First-principles data

cubic Li3Sb (Fm-3m), (001)-plane biaxial strain: +1.6%, cell clamped out of plane by r2SCAN -> hole effective mass (harmonic mean over directions) 0.298 m0, strain energy Es 1.921 meV/atom, ⟨σ∥⟩ (tension positive) 1.155 GPa
O3-NaRhO2 by PBEsol (remark: doubtful) -> hole effective mass (harmonic mean over directions) 8.783 m0
tetragonal InAl2SbAs2 (I-4m2) by PBEsol -> hole effective mass (harmonic mean over directions) 0.128 m0, Hill-averaged shear modulus GH 31.14 GPa, polycrystalline Young's modulus (Hill) 79.58 GPa, elastic stiffness c11 107.8 GPa, elastic stiffness c12 26.01 GPa
rutile-type CaBr2, external pressure of 3 GPa by r2SCAN -> hole effective mass (harmonic mean over directions) 1.497 m0
trigonal Zn2HgS3 (P3m1) by PBEsol -> hole effective mass (harmonic mean over directions) 0.335 m0
cubic SrF2 (Fm-3m), external pressure of 15 GPa by PBEsol (remark: doubtful) -> hole effective mass (harmonic mean over directions) 2.875 m0
zinc-blende CuI by PBEsol -> hole effective mass (harmonic mean over directions) 0.370 m0, Hill-averaged shear modulus GH 16.57 GPa, polycrystalline Young's modulus (Hill) 44.71 GPa, elastic stiffness c11 62.02 GPa, elastic stiffness c12 42.95 GPa, elastic stiffness c44 24.00 GPa; vs experiment: hole mass 1.4 m_e (γ), C11 45.1 GPa (sphalerite), C12 30.7 GPa (sphalerite), C44 18.2 GPa (sphalerite)
W2Mo2S5Se3, 2D form by MS2 (remark: doubtful) -> hole effective mass (harmonic mean over directions) 0.510 m0
hexagonal Ca2H3PO6 (P-62m), +3.6% uniaxial deformation along [0001], cell otherwise fixed by PBEsol (remark: doubtful) -> hole effective mass (harmonic mean over directions) 1.503 m0
tetragonal CdZn2S3 (I-4m2) by revPBE -> hole effective mass (harmonic mean over directions) 0.368 m0
stishovite (SiO2) by RPBE -> hole effective mass (harmonic mean over directions) 1.293 m0
tetragonal NaAgBr2 (P4/mmm) by r2SCAN+D3(BJ) -> hole effective mass (harmonic mean over directions) 0.622 m0, mixing enthalpy with respect to Fm-3m AgBr and Fm-3m NaBr 4.649 meV/atom
rock-salt KCl (Fm-3m) by PBE -> hole effective mass (harmonic mean over directions) 1.784 m0
zinc-blende InP (F-43m), +0.75% (001) biaxial strain by vdW-DF-C09 -> hole effective mass (harmonic mean over directions) 0.089 m0, strain energy Es 0.773 meV/atom, ⟨σ∥⟩ (tension positive) 0.622 GPa; vs experiment: unstrained InP (F-43m): hole mass 0.4 m_e (298 K)
Cd4S3Se (R3m), +2% biaxial strain in the (0001) plane by PBE+D3(BJ) -> hole effective mass (harmonic mean over directions) 0.305 m0
ilmenite-type MgGeO3 by LDA -> hole effective mass (harmonic mean over directions) 2.016 m0
cubic GaP, external pressure of 4 GPa by PBE -> hole effective mass (harmonic mean over directions) 0.209 m0; vs experiment: GaP (cubic, F-43m) at ambient pressure: hole mass 0.6 m_e
tetragonal SiS2 (P42/nmc) by r2SCAN+D3(BJ) -> hole effective mass (harmonic mean over directions) 0.974 m0
cubic BaTiO3 (Pm-3m), external pressure of 2 GPa by LDA (remark: doubtful) -> hole effective mass (harmonic mean over directions) 1.077 m0
cubic Cs2PdF6 (Fm-3m) by r2SCAN (remark: doubtful) -> hole effective mass (harmonic mean over directions) 5.689 m0
trigonal BeZnS2 (P3m1), +2% [0001] uniaxial strain by rSCAN -> hole effective mass (harmonic mean over directions) 0.563 m0, strain energy Es 3.581 meV/atom, uniaxial stress (tension positive) 3.494 GPa
cubic ZrPtGe (F-43m) by LDA -> hole effective mass (harmonic mean over directions) 0.403 m0, Hill-averaged shear modulus GH 67.34 GPa, polycrystalline Young's modulus (Hill) 178.1 GPa, elastic stiffness c11 234.1 GPa, elastic stiffness c12 133.6 GPa
c-BAs by BLYP -> hole effective mass (harmonic mean over directions) 0.237 m0
K2ClBr (R-3m) by LDA -> hole effective mass (harmonic mean over directions) 1.379 m0
rock-salt SrSe (Fm-3m) by PBE -> hole effective mass (harmonic mean over directions) 0.423 m0
orthorhombic SnGeSi2O8 (Pmmm), +0.8% [010] uniaxial strain by LDA -> hole effective mass (harmonic mean over directions) 1.427 m0
delafossite CuScO2 (R-3m) by PBE (remark: doubtful) -> hole effective mass (harmonic mean over directions) 0.948 m0
B1 ZnO, external pressure of 3 GPa by PBEsol -> hole effective mass (harmonic mean over directions) 0.749 m0, Hill-averaged shear modulus GH 73.43 GPa, polycrystalline Young's modulus (Hill) 196.4 GPa, elastic stiffness c11 281.7 GPa, elastic stiffness c12 160.4 GPa; vs experiment: ZnO (P63mc) at ambient pressure: hole mass 0.59 m_e (overall value), Young's modulus 123.5 GPa (bulk reference value, conventional grain size); ZnO (hexagonal, P63mc) at ambient pressure: shear modulus 45 GPa (polycrystal, 293 K)
Na4I3Cl (Pm-3m) by PBEsol -> hole effective mass (harmonic mean over directions) 0.803 m0, Hill-averaged shear modulus GH 9.81 GPa, polycrystalline Young's modulus (Hill) 24.92 GPa, Poisson's ratio from the Hill-averaged bulk and shear moduli 0.271, polycrystalline P-wave velocity 3.012 km/s, vt (polycrystal) 1.689 km/s
zinc-blende CuCl (F-43m) by PBE -> hole effective mass (harmonic mean over directions) 0.798 m0; vs experiment: hole mass 2 m_e (experimental value from a literature table)
tetragonal Cs2PbSnF6 (P4/mmm) by PBEsol -> hole effective mass (harmonic mean over directions) 0.262 m0
tetragonal GaAlSb2 (P-4m2) by PBE+D3 -> hole effective mass (harmonic mean over directions) 0.085 m0